Simulation summary

PBEsol+DMFT gives RhLaGe3 (space group I4mm) an electronic specific heat coefficient of 3.950 mJ/(mol K²). Measurements on it find a Sommerfeld coefficient of 4.92 mJ/(mol K²) (by heat capacity, on a single crystal). PBEsol+DMFT gives corundum-type vanadium sesquioxide (V2O3) (space group R-3c) an electronic specific heat coefficient of 80.10 mJ/(mol K²). PBEsol+DMFT predicts that mu-Nb6Fe7 (space group R-3m) has an electronic specific heat coefficient of 111.28 mJ/(mol K²). PBEsol+DMFT predicts that NbSnS3Se (space group Pm) has an electronic specific heat coefficient of 8.964 mJ/(mol K²). PBEsol+DMFT gives Ni5Sb (space group Cmmm) an electronic specific heat coefficient of 24.402 mJ/(mol K²). PBEsol+DMFT predicts that IrTiGe (space group P-6m2) has an electronic specific heat coefficient of 5.403 mJ/(mol K²). PBEsol+DMFT predicts that Mn4TaHf3 (space group P4/mmm) has an electronic specific heat coefficient of 23.120 mJ/(mol K²). PBEsol+DMFT gives a (100)-oriented surface of Al6Ti (space group C2/m) (4.7 Å slab) an electronic specific heat coefficient of 13.321 mJ/(mol K²). PBEsol+DMFT predicts that L21 AlCu2Ti has an electronic specific heat coefficient of 4.480 mJ/(mol K²). PBEsol+DMFT predicts that AlFeMnTi (space group F-43m) has an electronic specific heat coefficient of 45.20 mJ/(mol K²). PBEsol+DMFT predicts that Sc4Co2Cu (space group R-3m) has an electronic specific heat coefficient of 12.019 mJ/(mol K²). PBEsol+DMFT gives MoLiPO (space group Pmma) (fixed LiMnPO cell) an electronic specific heat coefficient of 13.668 mJ/(mol K²). PBEsol+DMFT gives IrRuO4 (space group I41md) an electronic specific heat coefficient of 10.380 mJ/(mol K²). PBEsol+DMFT predicts that a (100)-cut slab of Ni2MgSi2 (roughly 11 angstroms thick, using the ordered phase's crystallographic axes) has an electronic specific heat coefficient of 5.885 mJ/(mol K²). PBEsol+DMFT predicts that ZnPd2Sc3 (space group P4/mmm) has an electronic specific heat coefficient of 9.372 mJ/(mol K²). PBEsol+DMFT predicts that FeRe5 (space group Cmmm) has an electronic specific heat coefficient of 20.820 mJ/(mol K²).